Calculations on the chromium platinum antimonide CrPtSb [F-43m, #216] with r2SCAN yield a density ρ of 10.28 g/cm^3, a signed distance to the hull of all other phases (positive above) of 84 meV/atom and an E_coh of 4.24 eV/atom.

Calculations on 1T-hafnium disulfide [P-3m1, #164] with r²SCAN+rVV10 yield a frequency of the lowest-lying optical mode of 158 cm⁻¹ and a maximum zone-center phonon frequency with LO-TO splitting of 335 cm⁻¹.

With r2SCAN, we obtain for TaTiC2 [P4/mmm] a ρph(300 K) in the ab plane of 15.59 μΩ-cm, a c-axis electron-phonon resistivity at 300 K of 14.68 μΩ-cm, an e-ph coupling constant of 0.528 and an average distance an electron travels between collisions at 300 K of 6.431 nm.

Calculations on the cesium zinc antimonide CsZnSb [P21/c, #14] with r2SCAN yield a density ρ of 4.68 g/cm^3, a signed distance to the hull of all other phases (positive above) of 39 meV/atom and an E_coh of 2.04 eV/atom.

With r2SCAN, we obtain for YSBr [Pmmn, #59] an average volume per atom of 30.9 Å³ per atom.

Calculations on Lu2O2(CN2) [P-3m1, #164] with r2SCAN yield a density ρ of 7.59 g/cm^3 and a signed distance to the hull of all other phases (positive above) of -45 meV/atom.

With r2SCAN, we obtain for LuYAc2S6 [P21/c] a magnetic moment of 0.00 μB/atom.

Calculations on the calcium mercury iodide Ca3Hg2I6 [R-3m, #166] with r2SCAN (remark: or more) yield an effective electron mass mn* in the direction of largest mass of 50 m0 and an effective hole mass mh* along the direction of largest mass of 50 m0.

Calculations on HfNi2Sn intermetallic [Fm-3m, #225] (on the lattice of TiNi2Sn) with PBEsol yield a C44 of 112.0 GPa, a maximum site-projected spin moment of 0.000 Bohr magnetons, a Voigt-Reuss-Hill Poisson ratio ν_VRH of 0.363, a longitudinal sound velocity vl (polycrystalline) of 5.193 km s⁻¹, an aggregate shear-wave velocity VS of 2.408 km s⁻¹ and a Debye temperature derived from elastic moduli of 336.9 K. Experimentally, unstrained HfNi2Sn (Heusler, Fm-3m) has a Debye temperature of 280 K.

Calculations on Mn2BrCl3 [P21, #4] with r²SCAN+U+rVV10 yield a largest altermagnetic splitting between spin-up and spin-down bands of 0.36 eV, a mean altermagnetic spin-splitting energy ⟨ΔE⟩ of 0.073 eV and an energy by which the lowest altermagnetic ordering is favored over its best non-AM competitor of 8.0 meV per magnetic atom.

Calculations on the hafnium zirconium titanium nitride HfZr2TiN4 [I-4m2, #119] with r2SCAN yield a formation energy of -1.89 eV/atom.

Calculations on the indium gallium antimonide In3GaSb4 [Cm, #8] with PBE yield a mean distance between the antimony site and the 4 closest atoms of 2.830 Å.

With r2SCAN, we obtain for Fr2PoI4Br2 [I4/mmm, #139] a theoretical direct gap Eg^dir of 2.30 eV.

Calculations on AlB2-type scandium diboride [P6/mmm, #191] with PBE+SOC yield an average volume per atom of 10.1 Å³ per atom. When it is measured, the volume is 10.08 Å³/atom (diffraction).

Calculations on L12 Ni3Ge (at 8 GPa) with PBEsol yield an average volume per atom of 10.6 Å³ per atom.

Calculations on HfTiNi6 intermetallic [P-6m2, #187] with r2SCAN yield a density ρ of 10.00 g/cm^3, a signed distance to the hull of all other phases (positive above) of 28 meV/atom, an E_coh of 5.32 eV/atom and a density of states at the Fermi energy of 0.28 per eV per atom.